Simulation summary

tin mercury zinc sulfide (SnHgZn2S4) (I-42m, tetragonal) by MACE-MPA-0 (machine-learned potential) => volume 25.1 Å³ per atom
BaAu2GeSeS3 (P1, triclinic) by DFT (r2SCAN) => powder d 15.8 pm/V, largest d with pump and harmonic polarised alike 24.8 pm/V, Miller ratio 0.094 pm/V
indium gallium oxide (In3GaO6) (R3, rhombohedral) by PBE0 => volume 11.8 Å³ per atom
C36H20Fe4O12P2S2 (P-1, triclinic) by r2SCAN+rVV10 => nearest neighbours (H–C) 1.08 Å, nearest neighbours (C–O) 1.15 Å, nearest neighbours (C–C) 1.39 Å, nearest neighbours (Fe–C) 1.75 Å, nearest neighbours (C–P) 1.82 Å, nearest neighbours (S–S) 2.13 Å
monoclinic Li2SO4 by DFT (r2SCAN) => mean Bader charge (Li) 0.91 e, mean Bader charge (S) 4.11 e, mean Bader charge (O) -1.48 e
Mn2Ga2Se5 (P-3m1) by r2SCAN+rVV10 shifted to the HSE06 gap => calculated onset above band gap 0.90 eV, onset of direct absorption at 10 per μm 2.60 eV, direct absorption at 589 nm 3.0 per μm, efficiency of an ideal solar cell 0.5 μm thick by direct absorption 10.7 %
CuCo2SiO5 (C2/m, monoclinic) by r2SCAN+U => net magnetic moment 0.00 μB per atom
TaVO5 (Pnma) by DFT (r2SCAN) => volume 16.4 Å³ per atom [lab value: volume 16.19 Å³/atom (diffraction)]
magnesium tungsten oxide (MgWO4) (P2/c, monoclinic), (001) surface plane, terminated by O over O and MgW by DFT (r2SCAN) => tensile surface stress averaged over directions 1.2 N/m
melt-quenched amorphous Sn23.9In7.4Al3.9O64.8 by r2SCAN+rVV10 (remark: a learned potential made the glass; this method failed its lab check; its conductivities tend to be low) => Allen-Feldman thermal conductivity at 300 K 0.792 W/(m K), thermal diffusivity at 300 K 0.319 mm²/s
potassium sodium cerium iodide (KNa2CeI6) (R3, rhombohedral) by r2SCAN+U => energy above hull 21 meV/atom, density 3.78 g/cm³
terbium aluminum silicide (TbAl2Si2) (P-3m1, trigonal), (10-11) surface plane, terminated by Al over Si by DFT (r2SCAN) => tensile surface stress averaged over directions 0.2 N/m
Ir-Cu-Zn compound Ir2Cu2Zn3 (P-1, triclinic), Ir-193 Mossbauer data by DFT (r2SCAN) => isomer shift against Ir metal (Ir) -0.14 mm/s
melt-quenched amorphous In14.1Al8.5Si7.4Sn7.1O62.9 by r2SCAN with HSE06's shift (remark: a learned potential made the glass) => calculated Tauc gap 3.271 eV, refractive index at 633 nm 1.872
RbSb(AsO4)2 (R-3, rhombohedral) by DFT (r2SCAN) => distance to the next valence band 0.00 eV
Ti-Ir-Zn compound TiIr6Zn5 (Cmmm, orthorhombic) by DFT (r2SCAN) => permittivity at 633 nm (ε1) 5.1, permittivity at 633 nm (ε2) 15
Zn-Ga-Al compound Zn4Ga7Al (P-3m1, trigonal) by DFT (r2SCAN) => field gradient Vzz (Al) -1.99 ×10²¹ V/m², field gradient's asymmetry (Al) 0.00, quadrupole coupling size (Al) 7.04 MHz, highest NQR line (Al) 2.11 MHz
GdTlPo2 (R-3m, rhombohedral) by r2SCAN+rVV10 => field gradient Vzz (Po) 8.71 ×10²¹ V/m², field gradient's asymmetry (Po) 0.01
barium lead lutetium oxide (BaPbLu4O8) (Amm2, orthorhombic), -3% biaxial strain parallel to (001) by DD-PBE0+SOC => calculated smallest direct gap 4.475 eV
magnesium mercury sulfide (MgHg3S4) (P-43m, cubic), point defect Li_Mg, growth conditions giving the lowest defect formation energy by r2SCAN+rVV10 with HSE06 band edges (remark: further charges may be stable) => formation energy with Fermi level in mid gap 0.36 eV
silver cadmium indium sulfide (AgCdInS3) (Cm, monoclinic), point defect Mn_In by r2SCAN+rVV10 with HSE06 band edges => transition level above valence band (0/-1) 0.39 eV, transition level below conduction band (0/-1) 0.86 eV
YBiO3 (R-3), at 300 K by DFT (r2SCAN) => lattice thermal conductivity (a) 3.4 W/(m K), lattice thermal conductivity (b) 3.4 W/(m K), lattice thermal conductivity (c) 3.1 W/(m K)
Y-Pd-Pt compound YPd8Pt4 (I4/mmm, tetragonal) by DFT (r2SCAN) => interband ε2 (0.5 eV) 125, interband ε2 (0.75 eV) 75, interband ε2 (1 eV) 53, interband ε2 (1.25 eV) 37, interband ε2 (1.5 eV) 26, interband ε2 (2 eV) 19
Zr4CuSi (P4/mcc) by DFT (r2SCAN) => log moment slope with log volume 4.83, hydrostatic bulk modulus 119 GPa
CaHgSe2 (R-3m) by PET-OMat-S+D3(BJ) (machine-learned potential) => volume 24.6 Å³ per atom
Ta-Zr-W compound Ta3ZrW2 (P4/mmm, tetragonal), +3% strain applied along the [001] axis by r2SCAN+SOC => volume 18.2 Å³ per atom
lithium manganese tin sulfide (Li2MnSnS4) (Pc, monoclinic) by DFT (r2SCAN) => shear modulus 16.5 GPa, Young's modulus 43.5 GPa, Poisson ratio 0.31, density 2.96 g/cm³, hydrostatic bulk modulus 38.9 GPa, universal anisotropy index 0.13 [lab value: density 2.981 g/cm³ (β, monoclinic, calculated from X-ray cell)]
calcium chromium phosphide (CaCr2P2) (I4/mmm, tetragonal), (101) surface plane, terminated by P over Cr by DFT (r2SCAN) => work function 4.51 eV
platinum indium selenide (Pt2InSe3) (P-3m1, trigonal) by DFT (r2SCAN) => shear modulus 27.3 GPa, Young's modulus 69.7 GPa, Poisson ratio 0.27, density 9.47 g/cm³, hydrostatic bulk modulus 45.4 GPa, universal anisotropy index 1.9
La-Au-In compound LaAuIn5 (P4/mmm, tetragonal) by WC => density of states within about 0.2 eV of the Fermi level 0.439 states/eV per atom
Cs2SrHgCl6 (Fm-3m) by r2SCAN+rVV10 shifted to the HSE06 gap => onset of direct absorption at 10 per μm 4.88 eV, direct absorption at 589 nm 0.00 per μm, efficiency of an ideal solar cell 0.5 μm thick by direct absorption 0.0 %
amorphous Si38Al33Hf29 oxide by r2SCAN+rVV10 (remark: a learned potential made the glass) => density 4.75 g/cm³